First-principles data

chalcopyrite ZnGeP2 [I-42d]
functional: HSE06+D3
V/N: 19.4 Å3/atom
expt.: volume 20.05 Å³/atom (diffraction)

Li4Np3S8 [R-3m, no. 166]
functional: r2SCAN
distance to the convex hull: 57 meV atom⁻¹
cohesive energy of the solid: 4.56 eV per atom
mass per unit volume: 4.74 g/cc
SOC-corrected formation energy: -1.689 eV per atom

ScIn3S6 [R3, no. 146], electrons
functional: HSE06 + SOC
peak relaxation-time-normalized power factor at 300 K with S at least 100 μV K⁻¹ in absolute value: 2.2 ×10¹⁰ W/(m K² s)
peak relaxation-time-normalized power factor at 600 K with S at least 100 μV K⁻¹ in absolute value: 11 ×10¹⁰ W/(m K² s)

Ba2CrNbO6 [P63/mmc], (10-10) surface, ending in half a plane of O over Ba3Nb2O2
functional: r²SCAN+U
site-projected magnetic moment of the outermost Cr atoms: 2.29 μ_B

Ca2Ag2Ge [C2/m, no. 12]
functional: r2SCAN
ΔEf: -0.38 eV per atom

Ti3WCN3 [P4/mmm]
functional: WC
remark: doubtful: it includes the strain energy of another functional's geometry
ΔEf: -1.51 eV per atom

trigonal ThCu2P2(0001)/trigonal Hf2N2S(0001)
functional: r²SCAN+rVV10 with HSE06 band edges
valence band offset (ThCu2P2 relative to Hf2N2S): 1.25 eV
conduction band offset (ThCu2P2 relative to Hf2N2S): -0.15 eV

TiVW2 [Immm, no. 71], (110) slab
functional: r2SCAN
E_surf: 3.04 J m-2